First-principles data

trigonal HgAlSBr (space group P3m1, no. 156) / LDA / average volume per atom 24.9 A^3/atom
tetragonal SrMg₄In₈ (space group I4/mmm, no. 139) / r²SCAN / bare Drude plasma energy 6.12 eV / lowest volume plasmon energy E_p 11.13 eV / Q_LSP (−ε′/ε″) at 633 nm 0.78 / solar absorptance at zero transmittance 20 % / visible light transmittance of a 10 nm film 14 % / width of the energy range where the principal components of Re ε differ in sign 0.00 eV
tetragonal Hf₄Fe₄Si₇ (space group I4/mmm, no. 139) / r²SCAN / avg. Bader charge (Hf) 1.43 e / avg. Bader charge (Fe) -0.31 e / avg. Bader charge (Si) -0.64 e
hexagonal RbCoO₂ (space group P6₃/mmc, no. 194) / mBEEF / hole eff. mass (directional harmonic avg.) 3.618 m_e
orthorhombic chlorine trifluoride (space group Pnma, no. 62) / r2SCAN+rVV10 / electron band mass 5.60 m_e
orthorhombic BaMn₃(PO₄)₃ (space group Imma, no. 74) / r2SCAN+U / Pugh's ratio B/G 2.29 / longitudinal wave velocity 6.43 km/s / speed of sound (transverse waves) 3.37 km/s / mean sound velocity v_m 3.77 km/s / Debye temperature T_D 479 K / glass limit of κ_lat 1.3 W m⁻¹ K⁻¹
rhombohedral Hf₃N₂ (space group R3m, no. 160) / r²SCAN / ab-plane electron-phonon resistivity at room temperature 90.78 micro-ohm cm / c-axis electron-phonon resistivity at room temperature 65.98 micro-ohm cm / dimensionless electron–phonon coupling λ_el-ph 0.730 / conduction-electron mean free path at room temperature 2.720 nm
orthorhombic Zr₂NiAu (space group Amm2, no. 38) / r²SCAN / Zr–Ni nearest-neighbor distance 2.70 angstrom / Ni–Au nearest-neighbor distance 2.73 angstrom
LaCu3O4 (space group Pm-3n) / AM05 / average DOS within approximately ±0.4 eV of the Fermi level 0.409 states/eV per atom
tetragonal CaMn₂F₆ (space group P4₂/mnm, no. 136) / r2SCAN+U / maximum on-site magnetic moment 4.27 μB / magnetic polarization J 0.00 T / ferromagnetic stabilization energy relative to the lowest competing magnetic order -11 meV per magnetic atom
triclinic C₁₆H₁₃ClN₂S (space group P1̄, no. 2) / r2SCAN+rVV10 / elastic constant C45 -2.7 GPa / elastic constant C46 -5.4 GPa / elastic constant C56 3.1 GPa
hexagonal ErNi₄B (space group P6/mmm, no. 191) / r²SCAN / avg. Bader charge (Er) 1.62 e / avg. Bader charge (Ni) -0.32 e / avg. Bader charge (B) -0.32 e
TlAg2PtBr8 (space group P-1) / r2SCAN+rVV10 / Pt–Br nearest-neighbor distance 2.49 angstrom / Ag–Br nearest-neighbor distance 2.62 angstrom / Tl–Br nearest-neighbor distance 2.88 angstrom
monoclinic Cr₂Mn₄Zn₃N₃ (space group C2/c, no. 15) / r²SCAN / Cr-site V_zz 0.75 ×10²¹ V/m² / EFG asymmetry (Cr) 0.21 / absolute value of the nuclear quadrupole coupling constant of chromium 2.71 MHz / position of the highest-frequency peak in the chromium NQR spectrum 1.36 MHz
Tl2Np2HfS6 (space group C2/m) / r2SCAN+rVV10 / energy above hull (E_hull) 51 meV/atom / cohesive energy 5.17 eV/atom / calculated density 6.89 g/cc / ΔH_f (incl. SOC) -1.499 eV/atom
orthorhombic strontium indium sulfide (space group Fddd, no. 70), Ni dopant on an In site (Ni_In), Wyckoff position 32h (0.09, 0, 0.95) / r2SCAN+rVV10 with HSE06 band edges (remark: further charges may be stable) / emission FWHM at room temperature for electron capture in charge state 0 0.38 eV
orthorhombic SrTi₂O₅ (space group Cmcm, no. 63), negative charge carriers (e⁻) / HSE06 with spin–orbit coupling / thermoelectric power (TEP) at 600 K with doping of 1e+18 per cubic centimetre -713 μV/K / thermoelectric power (TEP) at 600 K with doping of 1e+19 per cubic centimetre -515 μV/K / thermoelectric power (TEP) at 600 K with doping of 1e+20 per cubic centimetre -318 μV/K / thermoelectric power (TEP) at 600 K with doping of 1e+21 per cubic centimetre -135 μV/K
PdRuF6 (space group R-3) / r²SCAN (remark: without LO-TO splitting) / top zone-centre optical mode 567 1/cm
monoclinic MoZn₄In₈Sn₃Sb₁₅Te (space group Pm, no. 6) / r2SCAN+rVV10 / G 19 GPa / modulus of elasticity in tension 50 GPa
Mn2RuZnN (space group P4/mmm) / r²SCAN / Fermi-level DOS projected onto Mn 3d orbitals (per eV per Mn atom) 0.49 / Fermi-level DOS projected onto Ru 4d orbitals (per eV per Ru atom) 1.37 / Fermi-level DOS projected onto Zn 3d orbitals (per eV per Zn atom) 0.011 / Fermi-level DOS projected onto N 2p orbitals (per eV per N atom) 0.30
cubic FeCoIrGa (space group F4̄3m, no. 216) / r²SCAN (remark: metallic, and in good metals electrons carry most of the heat) / Pugh's ratio B/G 2.61 / longitudinal wave velocity 5.23 km/s / speed of sound (transverse waves) 2.63 km/s / mean sound velocity v_m 2.95 km/s / Debye temperature T_D 376 K / glass limit of κ_lat 1.1 W m⁻¹ K⁻¹
cubic KPaO₃ (space group Pm3̄m, no. 221) / r2SCAN (on a learned potential's structures, which DFT didn't relax again where its forces were small, with any size correction from that potential's own relaxations) / lowest energy barrier for long-range migration of interstitial Cu 1.56 eV
Ag2GaAl4 (space group R-3m) / r²SCAN / Fermi-level DOS projected onto Ag 4d orbitals (per eV per Ag atom) 0.064 / Fermi-level DOS projected onto Ga 4s orbitals (per eV per Ga atom) 0.092 / Fermi-level DOS projected onto Ga 4p orbitals (per eV per Ga atom) 0.35 / Fermi-level DOS projected onto Al 3p orbitals (per eV per Al atom) 0.24
orthorhombic Rb₆NiPd₂Cr₆Te₁₂ (space group Fmmm, no. 69) / r2SCAN+rVV10 / E_form -0.64 eV/atom
tetragonal Fr₂WOCl₅ (space group I4mm, no. 107), pressurized to 8 GPa / PET-MAD-S 1.6 (machine-learned potential) / lowest optical-branch frequency at the BZ center (negative for an imaginary mode) 41.50 1/cm
orthorhombic C₁₂H₁₂CoN₁₀O₂ (space group Aea2, no. 41) / r2SCAN+rVV10 / hole eff. mass (b direction) 15 m_e / m_h* along a 26 m_e
Co3Ni5 (space group P4/mmm), on the lattice of Co3Cu5 / PBEsol+DMFT / maximum long-time d-shell magnetic moment in the paramagnetic phase 1.203 μB / largest unscreened (instantaneous) d-shell local moment 1.737 μB / quasi-particle mass in units of the bare band mass 2.725
rhombohedral La₂Rh₃Cu (space group R3̄m, no. 166) / r²SCAN / La-site V_zz 2.68 ×10²¹ V/m² / EFG asymmetry (La) 0.00 / absolute value of the nuclear quadrupole coupling constant of lanthanum 13.3 MHz / position of the highest-frequency peak in the lanthanum NQR spectrum 2.86 MHz / Rh-site V_zz -11.4 ×10²¹ V/m² / EFG asymmetry (Rh) 0.60
beta-silver aluminate / HSE / length of lattice vector a 5.450 angstrom / cell parameter along the b axis 6.975 angstrom / lattice parameter c 5.406 angstrom / calculated density 5.393 g/cc / avg. NN distance r_NN 1.910 angstrom [experiment: a = 5.431, b = 6.98, c = 5.375 Å (diffraction, on the paper's own axes)]
orthorhombic EuTmCuS₃ (space group Cmcm, no. 63) / r²SCAN / n-type DOS effective mass 0.82 m_e / effective DOS N_c (T = 300 K) 1.9e+19 cm⁻³ / splitting between the lowest CB and the next like-spin CB 0.40 eV / energy of the opposite-spin conduction band minimum above the CBM 0.02 eV / effective hole mass for density of states calculations 38 m_e / valence band effective density of states N_v at room temperature 5.9e+21 cm⁻³
L10 MgIn / r²SCAN / mean onsite force constant of the magnesium atoms 44 N/m / mean onsite force constant of the indium atoms 52 N/m
monoclinic Ba₂ZnBi₆ (space group C2/m, no. 12) / r2SCAN+rVV10 / Ba-site V_zz 3.07 ×10²¹ V/m² / EFG asymmetry (Ba) 0.12 / absolute value of the nuclear quadrupole coupling constant of barium 17.5 MHz / position of the highest-frequency peak in the barium NQR spectrum 8.79 MHz / Zn-site V_zz -2.15 ×10²¹ V/m² / EFG asymmetry (Zn) 0.75